DFT results

Within PBEsol+DMFT, the tetragonal Sc2FeAl4Ge2 (100) surface (I4/mmm) (6.0 Å thick) is found to have a Sommerfeld parameter γ of 15.525 mJ/(mol K²).
In experiments on BP (F-43m), the linear thermal expansion coefficient is 2.9 10⁻⁶/K (293 K), the heat capacity is 31.34 J/(mol K) (300 K, handbook value) and the standard entropy is 27 J/(mol K). wurtzite BP (P63mc) was studied in r²SCAN, where its average linear CTE at room temperature equals 2.768 ppm/°C, its Grüneisen constant γ at room temperature equals 0.686, its heat capacity at constant pressure (300 K) equals 29.02 J/(mol K) and its S at 298.15 K equals 19.278 J/(mol K).
tetragonal MgPd12Al3 (P4/mmm) was studied in r²SCAN, where its energy above the convex hull equals 40 meV/atom, its cohesive energy (E_coh) equals 4.42 eV per atom, its DOS at EF equals 0.78 per eV per atom, its band value of the electronic specific heat coefficient equals 29.4 mJ/(mol K²) and its density equals 9.77 g/cm^3.
tetragonal Ag4Zn3Ga (P4/mmm) was studied in r²SCAN, where its energy above the convex hull equals 44 meV/atom, its cohesive energy (E_coh) equals 2.34 eV per atom, its DOS at EF equals 0.22 per eV per atom, its band value of the electronic specific heat coefficient equals 4.08 mJ/(mol K²) and its density equals 9.13 g/cm^3.
Within r2SCAN+U, monoclinic Ba2VO(PO4)2 (C2/c) is found to have a S_vib(50 K) of 31 J/(mol K), a S_vib(100 K) of 91 J/(mol K), a S_vib(200 K) of 200 J/(mol K), a S_vib(298 K) of 287 J/(mol K), a S_vib(600 K) of 480 J/(mol K) and a S_vib(1000 K) of 644 J/(mol K).
trigonal AgInS2 (P3m1) was studied in PET-OMAD-S (machine-learned potential), where its min. optical phonon freq. at Γ (imag. as negative) equals 60.07 cm⁻¹, its average linear CTE at room temperature equals 15.63 ppm/°C, its linear thermal expansion coefficient perpendicular to the c axis at room temperature equals 17.15 ppm/°C, its CTE ∥ c at room temperature equals 12.59 ppm/°C, its Grüneisen constant γ at room temperature equals 1.749 and its heat capacity at constant pressure (300 K) equals 96.12 J/(mol K).
Within r²SCAN, tetragonal CaHf(AsO4)2 (I-4m2) is found to have a S_vib(50 K) of 12 J/(mol K), a S_vib(100 K) of 50 J/(mol K), a S_vib(200 K) of 142 J/(mol K), a S_vib(298 K) of 220 J/(mol K), a S_vib(600 K) of 392 J/(mol K) and a S_vib(1000 K) of 535 J/(mol K).
BaRh2In (P63/mmc) was studied in r²SCAN, where its cohesive energy (E_coh) equals 4.22 eV per atom, its DOS at EF equals 0.85 per eV per atom, its band value of the electronic specific heat coefficient equals 8.00 mJ/(mol K²) and its density equals 7.33 g/cm^3.